At the RPBE level, rock-salt NbC [Fm-3m, cubic] (pressurized to 1.5 GPa) shows a density of states within about 0.2 eV of the Fermi level of 0.375 states/eV per atom, a mean Fermi velocity of 7.966 10⁵ m/s, a Drude plasma energy (mean over directions) of 7.413 eV and a resistivity times mean free path, ρλ (mean over directions) of 7.209 10⁻¹⁶ Ω m². At the VASP (PBE) level, Si in Ge(001) under I at Δμ = −0.47 eV shows a surface energy of 0.768 J/m², a mean surface stress of 0.114 N/m, a distance to a phase boundary of 0.045 eV and a segregation energy of -0.0649 eV. According to r2SCANh, Li3GaP2 [Cmce, orthorhombic] has a calculated band gap of 2.09 eV. Measurements on it find a band gap of 2.18 eV (powder, UV-Vis reflectance). At the DFT (PBEsol) level, ZrVC2 [R-3m, rhombohedral] shows a resistivity from phonons at 300 K (in the basal plane) of 43.27 μΩ cm, a resistivity from phonons at 300 K (along c) of 27.72 μΩ cm, an electron-phonon coupling constant λ of 0.657 and an electrons' mean free path at 300 K of 3.343 nm. According to r2SCAN+rVV10, HfGeAs2Te6 [Cm, monoclinic] (NSP calculation) has a density of 6.48 g/cm³ and a cohesive energy of 3.47 eV/atom. At the DFT (LDA) level, Ge2Si [Imm2, orthorhombic] (pressurized to 8 GPa) shows a hole mass (harmonic mean over directions) of 0.159 m_e. At the r2SCAN+U level, CoScAlO4 [R3m, rhombohedral] shows a density of 4.27 g/cm³ and an energy above competing phases of 41 meV/atom. According to r2SCAN+rVV10, Ba3Ge3I2 [C2/m, monoclinic] has a density of 5.06 g/cm³, an energy above competing phases of 65 meV/atom, a cohesive energy of 3.87 eV/atom and a states at Fermi level of 0.28 per eV per atom.